DFT results

With HSE, we obtain for F2MnO2Zn (space group #65) a magnetic moment of 0.50 Bohr magnetons per atom.

With r2SCAN+U, we obtain for orthorhombic La3Ni2O7 (space group #63) (remark: the magnetic order is undecided) a magnetic moment of 0.25 Bohr magnetons per atom.

With r²SCAN, we obtain for Ti4NbFe5 (space group P4/mmm) a magnetic moment of 0.00 Bohr magnetons per atom.

Calculations on AlGeSe3 (space group P-31m) with r2SCAN+rVV10 yield a magnetic moment of 0.00 Bohr magnetons per atom.

Calculations on LaZn9Al2 (space group I41/amd) with r²SCAN yield a magnetic moment of 0.00 Bohr magnetons per atom.

Calculations on CrI3Rb (space group #12) (spins alternating (001) planes) with HSE yield a magnetic moment of 0.00 Bohr magnetons per atom.

With r2SCAN+rVV10, we obtain for InGeSe (space group R-3m) a magnetic moment of 0.00 Bohr magnetons per atom.

Calculations on Co2Ag3Al3 (space group P4/mmm) with WC yield a magnetic moment of 0.11 Bohr magnetons per atom.

Calculations on Ba2CaO6Re (space group #2) with r²SCAN yield a magnetic moment of 0.00 Bohr magnetons per atom.

Calculations on inverse Heusler Fe2CoSi (space group F-43m) (+1.5% biaxial strain in the (001) plane) with GGA-PBEsol yield a magnetic moment of 1.22 Bohr magnetons per atom. When unstrained Fe2CoSi (F-43m) is measured, the saturation moment per atom is 1.3 μB (polycrystal, 1.8 K, SQUID magnetometry).

Calculations on Tl2InPaSe4 (space group P2/m) with r2SCAN+rVV10 yield a magnetic moment of 0.00 Bohr magnetons per atom.

Calculations on Ta2Ir5Si (space group P4/mmm) with r²SCAN yield a magnetic moment of 0.00 Bohr magnetons per atom.